{"compound": "monoclinic C10H8As3O6Ta", "space_group": "C2", "method": "HSE06+D3", "atomic volume [Å³ per atom]": 14.0}
{"compound": "tetragonal Pb6HgTe7", "space_group": "I4/mmm", "method": "MACE-MPA-0 (machine-learned potential)", "atomic volume [Å³ per atom]": 34.7}
{"compound": "orthorhombic ordered In0.5Al0.5N", "space_group": "Pna21", "system": "no spin", "method": "r²SCAN+rVV10", "atomic volume [Å³ per atom]": 12.7}
{"compound": "Li2FeV(PO4)2F2", "space_group": "P-1", "method": "r²SCAN+U", "atomic volume [Å³ per atom]": 10.9}
{"compound": "rhombohedral PdAu2Sn4", "space_group": "R-3m", "method": "DFT-HSE06", "atomic volume [Å³ per atom]": 23.0}
{"compound": "monoclinic Zr2TiNi2Pd2As4", "space_group": "Pm", "method": "DFT-r2SCAN", "atomic volume [Å³ per atom]": 16.7}
{"compound": "InAs", "method": "HSE06+D3", "atomic volume [Å³ per atom]": 27.3, "lab value": "volume = 27.79 Å³/atom (diffraction)"}
{"compound": "tetragonal MgZrN2", "space_group": "I41/amd", "system": "-1% biaxial strain in the (001) plane", "method": "MS-PBEl", "atomic volume [Å³ per atom]": 11.4}